Simulation summary

InZr6N4 [Cmcm, orthorhombic] was studied in LDA, where its ΔH_f equals -1.6 eV per atom.

Sn2Se3 [Pnma, orthorhombic] was studied in HSE (remark: doubtful: it includes the strain energy of another functional's geometry), where its ΔH_f equals -0.4 eV per atom.

RaS2 [C2/c, monoclinic] was studied in HSE (remark: doubtful: it includes the strain energy of another functional's geometry), where its ΔH_f equals -1.5 eV per atom.

Within r²SCAN, CaMgHf2N4 [R-3m, rhombohedral] is found to have a ΔH_f of -1.7 eV per atom.

Within LDA, Hf2ZrC2N [I4mm, tetragonal] (remark: doubtful: it includes the strain energy of another functional's geometry) is found to have a ΔH_f of -1.5 eV per atom.

Within GGA-PBEsol, Zr2CuGa3 [R-3m, rhombohedral] is found to have a ΔH_f of -0.6 eV per atom.

Within r2SCAN+rVV10, GeMoO5 [Pnma, orthorhombic] is found to have a ΔH_f of -1.9 eV per atom.

Within PET-OMat-S (machine-learned potential), V2CuGa [P4/mmm, tetragonal] is found to have a ΔH_f of -0.1 eV per atom.

NaNiAsO4 [R-3, rhombohedral] was studied in r2SCAN+U, where its ΔH_f equals -1.6 eV per atom.

PON [I4_1/a, tetragonal] was studied in r²SCAN, where its ΔH_f equals -1.3 eV per atom. Experiment gives PON (alloy, I-42d) a formation enthalpy of -371.7 kJ/mol (298 K, high-temperature solution calorimetry in sodium molybdate melt).

Sc2Co3Ga [P6_3/mmc, hexagonal] was studied in r²SCAN, where its ΔH_f equals -0.4 eV per atom.

CsRbNa2Cd2O4 [C2] was studied in PBEsol+D3(BJ) (remark: doubtful: it includes the strain energy of another functional's geometry), where its ΔH_f equals -1.3 eV per atom.

C28H28Br2Cd2N4O10 [P-1, triclinic] was studied in r2SCAN+rVV10, where its ΔH_f equals -0.4 eV per atom.

LiZr2N3 [Cmcm, orthorhombic] was studied in HSE, where its ΔH_f equals -1.5 eV per atom.

IrCoAl2 [Fm-3m, cubic] was studied in optB88-vdW, where its ΔH_f equals -0.8 eV per atom.

KLiZnTe2 [P3m1, trigonal] was studied in vdW-DF3-opt2, where its ΔH_f equals -0.9 eV per atom.

Within r2SCAN+rVV10, TeSe3 [P3_121, trigonal] is found to have a ΔH_f of 0.0 eV per atom.

Within LDA, Ca4SeSF4 [C2/m, monoclinic] (remark: doubtful: it includes the strain energy of another functional's geometry) is found to have a ΔH_f of -3.3 eV per atom.

Within GGA-PBEsol, Ti2Au2AlGa3 [Fmmm, orthorhombic] is found to have a ΔH_f of -0.5 eV per atom.

Within LDA, AgNaZn3O4 [Cm] (remark: doubtful: it includes the strain energy of another functional's geometry) is found to have a ΔH_f of -1.5 eV per atom.

Ru5Sn7 [I4mm, tetragonal] was studied in r²SCAN, where its ΔH_f equals -0.1 eV per atom.

HfNb5C4 [C2/m, monoclinic] was studied in HSE (remark: doubtful: it includes the strain energy of another functional's geometry), where its ΔH_f equals -0.7 eV per atom.

Bi2Ti2O7 [Cc] was studied in r2SCANh, where its ΔH_f equals -2.4 eV per atom.

Within r2SCAN+rVV10, RbCdCl3 [Pnma, orthorhombic] is found to have a ΔH_f of -1.8 eV per atom. When RbCdCl3 (Pnma) is measured, the formation enthalpy is -856.3 kJ/mol (by solution calorimetry).

Ni3InAl2 [P4/mmm, tetragonal] was studied in HSE, where its ΔH_f equals -0.5 eV per atom.

MgCuAg2 [I4/mmm, tetragonal] was studied in r²SCAN, where its ΔH_f equals -0.1 eV per atom.

Within r²SCAN, V3Mo5 [P4/mmm, tetragonal] is found to have a ΔH_f of -0.1 eV per atom.

Within vdW-DF3-opt2, α-Cd3P2 [P42/nmc] is found to have a ΔH_f of 0.0 eV per atom. Experiment gives it a formation enthalpy of -100.9 kJ/mol (298 K).

Within r²SCAN, AgScSnSe3 [Cmcm, orthorhombic] is found to have a ΔH_f of -1.0 eV per atom.

Within rev-vdW-DF2, Cu3Al3SeS5 [P31m] (remark: doubtful: it includes the strain energy of another functional's geometry) is found to have a ΔH_f of -0.7 eV per atom.

W2TiAl [P42/mmc] was studied in HSE (remark: doubtful: it includes the strain energy of another functional's geometry), where its ΔH_f equals -0.1 eV per atom.

SnGeSeTe [Pmmm, orthorhombic] was studied in rSCAN (remark: doubtful: it includes the strain energy of another functional's geometry), where its ΔH_f equals -0.1 eV per atom.